{"formula": "TiMoNiGa5", "sg": "Pmm2", "xc": "GGA-PBEsol", "volume [Å³ per atom]": 14.4}
{"formula": "KSnS3", "sg": "P-1", "case": "under biaxial strain of -1.5% in the (001) plane", "xc": "GGA-PBEsol", "lowest optical phonon frequency at Γ (imaginary shown as negative) [cm⁻¹]": 60.91}
{"formula": "Y3Zn3Ga8", "sg": "Immm", "xc": "r²SCAN", "unscreened free-carrier plasma energy ħω_p [eV]": 4.27, "minimum unscreened plasma energy over polarizations [eV]": 3.96, "lowest plasmon energy ħω_pl [eV]": 14.17, "quasi-static Q_LSPR (−ε_1/ε_2) at 633 nm": 0.03, "solar absorptance at zero transmittance [%]": 36, "T_vis of a 10 nm film [%]": 15}
{"formula": "HgNiPuO6", "sg": "C2/c", "xc": "r2SCAN+U", "net magnetization [μB per atom]": 0.00}
{"formula": "Cr2AlC MAX phase", "sg": "P63/mmc", "xc": "r²SCAN", "Al quadrupolar coupling magnitude [MHz]": 11.8, "highest zero-field quadrupole resonance frequency of the Al nuclei [MHz]": 3.54, "electric field gradient V_zz at C [×10²¹ V/m²]": 0.47, "C quadrupolar asymmetry parameter η_Q": 0.51}
{"formula": "MoRh2Zn", "sg": "P4/mmm", "xc": "r²SCAN", "temperature coefficient of resistivity at 300 K [% per K]": 0.36, "volume resistivity at 77 K [uOhm cm]": 1.8, "lowest 8 nm nanowire resistivity among the three axes at 300 K [uOhm cm]": 19, "300 K current-weighted mean free path of conduction electrons [nm]": 8.1, "τ_Drude (300 K) [fs]": 9.7, "carrier thermal conductivity at 300 K according to the Wiedemann–Franz law [W/mK]": 62}
{"formula": "Sr7GeN6", "sg": "Pbcn", "case": "hole trapped by its own lattice distortion", "xc": "r²SCAN", "energy gain of the trapped state over the delocalized state [eV]": 0.23, "E_t − E_v [eV]": 0.64, "strain energy of the distorted lattice [eV]": 0.41, "migration barrier [eV]": 0.09}
{"formula": "α-CaH2", "experiment": "a = 5.925, b = 3.581, c = 6.776 Å (diffraction, on the paper's own axes)", "xc": "GGA-PBEsol", "unit-cell parameter a [Å]": 5.799, "b-axis length [Å]": 3.525, "unit-cell parameter c [Å]": 6.673}
{"formula": "F-43m ZnSe(100) on I-42d ZnGeAs2(100), fit 2", "xc": "r2SCAN+rVV10 with dielectric-dependent hybrid r2SCAN band edges", "remark": "not checked against measurements", "band offset VBM(ZnSe) − VBM(ZnGeAs2) [eV]": -0.88, "band offset CBM(ZnSe) − CBM(ZnGeAs2) [eV]": 0.89}
{"formula": "delafossite AgAlO2(01-15)", "sg": "R-3m", "case": "terminated by half a plane of Ag, with O beneath, from the bulk band edges", "xc": "HSE", "surface electron affinity χ [eV]": 2.36}
{"formula": "BaSr3Pd", "sg": "Cmmm", "xc": "r2SCAN+rVV10", "bare plasma frequency ω_pl [eV]": 1.65, "Fermi-surface rms average of v_F [×10⁵ m/s]": 2.56, "ρλ [×10⁻¹⁶ Ω m²]": 53.3, "lowest plasma frequency ω_p [eV]": 1.48, "ω_p,max [eV]": 1.90, "ρλ product along the best axis [×10⁻¹⁶ Ω m²]": 41.0}
{"formula": "Ga5P3Se3", "sg": "Pmm2", "case": "T/K = 600", "xc": "r²SCAN", "v_median of heat carriers along the axis of largest κ [km/s]": 1.8, "median phonon scattering time for heat-carrying modes in the direction of best heat conduction [ps]": 15}
{"formula": "In4AsP3", "sg": "Amm2", "xc": "HSE", "theoretical direct band gap [eV]": 1.11, "theoretical SOC-corrected band gap [eV]": 1.05}
{"formula": "CsMo6Se7", "sg": "R-3", "xc": "r²SCAN", "volume [Å³ per atom]": 24.6}
{"formula": "Tl2TaSCl5", "sg": "I4mm", "xc": "r²SCAN", "non-SOC r2SCAN band gap [eV]": 2.29}
{"formula": "Pd5AlSn", "sg": "P4/mmm", "xc": "r²SCAN", "ε_2^inter(3 eV)": 9.4, "ε_2^inter(5 eV)": 5.1}
{"formula": "GeClBr", "sg": "C2/m", "case": "at 1 GPa", "xc": "r2SCAN+rVV10", "remark": "without LO-TO splitting", "maximum zone-center phonon frequency (no LO-TO splitting) [cm⁻¹]": 273}
{"formula": "Ti5Pt2B8", "sg": "P-3m1", "xc": "r²SCAN", "crystal density [g/cm^3]": 7.92, "decomposition energy ΔE_d (compound minus competing phases) [meV/atom]": 78, "cohesion energy [eV atom⁻¹]": 6.63, "N(E_F) [per eV per atom]": 0.19}
{"formula": "BaMnSi3O9", "sg": "P-6c2", "xc": "HSE", "magnitude of the largest Mn magnetic moment within atomic spheres [μ_B]": 2.60}
{"formula": "PdNb4Se8", "sg": "P6_3/mmc", "xc": "r²SCAN", "average Bader volume of Pd [Å3]": 16.7, "average Bader volume of Nb [Å3]": 14.2, "average Bader volume of Se [Å3]": 25.0}
{"formula": "AsN2Se2", "sg": "C2/m", "xc": "r2SCAN+rVV10", "rigidity modulus [GPa]": 8.9, "Young's modulus of elasticity [GPa]": 23.1, "Poisson's ratio (μ)": 0.30, "crystal density [g/cm^3]": 3.87, "B [GPa]": 12.6, "universal anisotropy factor A_U": 6.4}
{"formula": "Hf2AlGe", "sg": "P2_1/m", "xc": "r²SCAN", "bulk modulus B_0 [GPa]": 133}
{"formula": "Zr3Bi2P", "sg": "Cmcm", "xc": "HSEsol", "theoretical E_g [eV]": 0.00}
{"formula": "NaCaBrCl4", "sg": "Pnma", "xc": "HSEsol", "theoretical E_g [eV]": 3.70}